Calculated properties

DFT-r2SCAN run on BF₆Lu (space group Pnma) finished: electronic contribution to the dielectric constant = 2.02, minimum optical phonon frequency at q = 0 = 28 cm-1, highest Γ-point phonon frequency including LO–TO splitting = 1161 cm-1
DFT-PBEsol run on CTiV (space group R3m), same cell size and shape as ZrTiC finished: phonon-limited basal-plane resistivity at room temperature = 44.46 micro-ohm cm, ρc (phonon-limited, 300 K) = 45.08 micro-ohm cm, dimensionless electron–phonon coupling λel-ph = 0.537, electronic mean free path ℓ at room temperature = 2.383 nm
DFT-PBEsol run on In₂Ti (space group P4/mmm) finished: mass per unit volume = 6.461 g/cm3, mean NN distance = 2.867 Å, cell parameter a = 4.915 Å, lattice constant c = 2.953 Å, ⟨d⟩ from the In site to its 5 NNs = 2.884 Å
r²SCAN+rVV10 run on Cu₄S₄Ti (space group I4̄2m) finished: magnetic moment per atom = 0.0 μB/atom
DFT-r2SCAN run on Nb₃Te (space group Pm3̄n) finished: magnetic moment per atom = 0.0 μB/atom
PBE+U run on Ba₃MnO₆Zn (space group R3̄c) finished: magnetic moment per atom = 0.0 μB/atom
PET-MAD-S 1.6+D3(BJ) (machine-learned potential) run on ZnO (space group F-43m), -1% biaxial strain in the (111) plane finished: mean atomic volume = 12 Å³ per atom; vs measured: unstrained ZnO (P63mc): volume 11.90 Å³/atom (293 K, diffraction)
DFT-r2SCAN run on beta-lithium metatitanate finished: mass per unit volume = 3.46 g/cm3, decomposition energy ΔEd (compound minus competing phases) = -56 meV atom⁻¹, E_coh = 5.60 eV per atom; vs measured: density 3.42 g/cm³
DFT-r2SCAN run on O₈PdSb₂Tl (space group P1̄) finished: theoretical Eg = 0.7 eV
LDA, of the electrons alone run on rubidium metaborate (space group Fd3̄m) finished: index of refraction = 1.853, birefringence δ = 0.000
DFT-PBEsol run on AlB2-type titanium diboride, -3% equibiaxial strain in (0001) finished: (0001) out-of-plane strain = 1.446 %
DFT-PBEsol run on indium trifluoride (space group R3̄c), In-site Sn, 1 out of 8 (remark: doubtful) finished: total spin moment ms of the cell = 0.407 Bohr magnetons, highest spin moment of any atom = 0.131 Bohr magnetons
DFT-r2SCAN run on AlC₂LuMg (space group P3m1) finished: theoretical Eg = 0.6 eV
DFT-r2SCAN run on cubic double perovskite barium iron molybdenum oxide finished: formation energy per atom = -2.6 eV per atom
DFT-r2SCAN run on florenskyite (FePTi) finished: magnetisation μ0M = 0.00 T, absolute value of the spin polarization at EF = 0.0 %, E(lowest non-FM order) − E(FM) = -12.2 meV per magnetic atom
DFT-r2SCAN run on Ag₂InSr (space group Pmma) finished: magnetic moment per atom = 0.0 μB/atom
EAM (force field) run on fcc platinum, +1.5% equibiaxial strain in (001) finished: ΔE vs. the undeformed cell = 1.502 meV atom⁻¹, average in-plane stress (tensile positive) = 0.984 GPa
DFT-r2SCAN run on IrLiO₈S₂ (space group C2/m) finished: mass per unit volume = 4.86 g/cm3, decomposition energy ΔEd (compound minus competing phases) = 6 meV atom⁻¹, E_coh = 4.49 eV per atom
r²SCAN+U run on lithium cobalt(II) phosphate (space group P2₁) finished: mass per unit volume = 3.16 g/cm3
WC run on zinc-blende aluminum monophosphide, +0.8% equibiaxial strain in (110) (remark: without LO-TO splitting) finished: highest optical phonon frequency at Γ = 430 cm-1; vs measured: unstrained AlP (zincblende, F-43m): zone-centre TO phonon 439.4 cm⁻¹ (single crystal)
DFT-PBE run on MoO₅Re (space group Cc), at a pressure of 2 GPa finished: theoretical Eg = 0.0 eV
DFT-r2SCAN run on GaMg₃N (space group Pm3̄m) finished: mean atomic volume = 15 Å³ per atom
DFT-HSE06 run on lithium bromide (space group F4̄3m) finished: theoretical lowest direct bandgap = 6.17 eV; vs measured: LiBr (Fm-3m): band gap 7.6 eV
DFT-HSE06 run on AsMn₂TeTl (space group P4/mmm) finished: theoretical lowest direct bandgap = 1.67 eV